rhombohedral LaNiO3 | PBEsol+DMFT | electronic specific heat coefficient 9.525 mJ/(mol K²); vs observed: Sommerfeld coefficient 11.7 mJ/(mol K²) (on a single crystal)
AgBi5Te8 (#216) | r²SCAN+rVV10 | heat capacity at constant volume (50 K) 227 J/(mol K) | heat capacity at constant volume (100 K) 308 J/(mol K) | heat capacity at constant volume (200 K) 337 J/(mol K) | heat capacity at constant volume (298 K) 344 J/(mol K) | heat capacity at constant volume (600 K) 349 J/(mol K) | heat capacity at constant volume (1000 K) 349 J/(mol K)
Ba5InSi2 (#140) | r²SCAN | formation energy relative to the convex hull 4 meV/atom | cohesive energy 3.22 eV atom⁻¹ | DOS at the Fermi level 0.48 per eV per atom | Sommerfeld constant without mass enhancement 8.96 mJ/(mol K²) | theoretical density 4.37 g/cm^3
BaAu11 (#141) | r²SCAN | formation energy relative to the convex hull 15 meV/atom | cohesive energy 3.54 eV atom⁻¹ | DOS at the Fermi level 0.29 per eV per atom | Sommerfeld constant without mass enhancement 8.3 mJ/(mol K²) | theoretical density 15.79 g/cm^3 | SOC-corrected formation energy -0.231 eV atom⁻¹
Na2CuSnCl6 (#146), 0.5 GPa | PBEsol+DMFT | electronic specific heat coefficient 7.44 mJ/(mol K²)
M'-yttrium tantalate (YTaO4) (#13) | r²SCAN | equilibrium volume at room temperature 12.40 Å³/atom | density at room temperature 7.45 g/cm^3 | static bulk modulus 151 GPa | inverse compressibility at 0 K 144 GPa | inverse compressibility at room temperature 138 GPa | isobaric heat capacity at room temperature 115.2 J/(mol K); vs observed: volume 12.21 Å³/atom (diffraction); YTaO4 (M' monoclinic, P2/c): density 7.55 g/cm³ (lightly doped phosphor)
NbMo6(0001) (#166), 12.7 Å thick layer | PBEsol+DMFT | electronic specific heat coefficient 21.896 mJ/(mol K²)
TaWMoRu (#216) | GGA-PBEsol | wavenumber of the lowest-lying optical phonon at the Brillouin zone centre (negative if imaginary) 123.8 cm^-1 | mean linear thermal expansivity at room temperature 6.097 ppm/°C | average Grüneisen parameter at room temperature 2.033 | Cp (300 K) 97.96 J/(mol K) | S(298.15 K) 138.20 J/(mol K)
MgCu2VTe4 (#121) | PBEsol+DMFT | electronic specific heat coefficient 58.192 mJ/(mol K²)
Nb2CSe2 (#12) | PBEsol+DMFT | electronic specific heat coefficient 2.850 mJ/(mol K²)
ordered Zr3In0.5Al0.5 (#200) | r²SCAN | formation energy relative to the convex hull 37 meV/atom | cohesive energy 5.28 eV atom⁻¹ | DOS at the Fermi level 1.13 per eV per atom | Sommerfeld constant without mass enhancement 10.64 mJ/(mol K²) | theoretical density 6.54 g/cm^3
a-Al33.6Y7.3B4.5O27.9N26.8 | r²SCAN+rVV10 (remark: a learned potential made the glass) | vibrational entropy at room temperature 1.65 k_B per atom | zero-point vibrational energy 91.7 meV/atom
Nb2NiSn (#123) | r²SCAN | formation energy relative to the convex hull 111 meV/atom | cohesive energy 5.34 eV atom⁻¹ | DOS at the Fermi level 0.84 per eV per atom | Sommerfeld constant without mass enhancement 7.92 mJ/(mol K²) | theoretical density 9.03 g/cm^3 | SOC-corrected formation energy -0.149 eV atom⁻¹
ScMgB (#164) | r²SCAN | formation energy relative to the convex hull 21 meV/atom | cohesive energy 4.42 eV atom⁻¹ | DOS at the Fermi level 0.66 per eV per atom | Sommerfeld constant without mass enhancement 4.65 mJ/(mol K²) | theoretical density 2.66 g/cm^3
MgCu2 (#194) | r²SCAN | formation energy relative to the convex hull 0.0 meV/atom | cohesive energy 3.29 eV atom⁻¹ | DOS at the Fermi level 0.34 per eV per atom | Sommerfeld constant without mass enhancement 2.43 mJ/(mol K²) | theoretical density 5.97 g/cm^3; vs observed: MgCu2 (Fd-3m): density 5.76 g/cm³ (single crystal, 298 K); MgCu2 (Fd-3m): Sommerfeld coefficient 3.12 mJ/(mol K²) (from the heat capacity)
Ni3Ga4 crystal | r²SCAN | volume change vs. the unreacted elements -15.8 % | formation energy -275.8 kJ/mol | decomposition energy (compound minus competing phases) 7.7 kJ/mol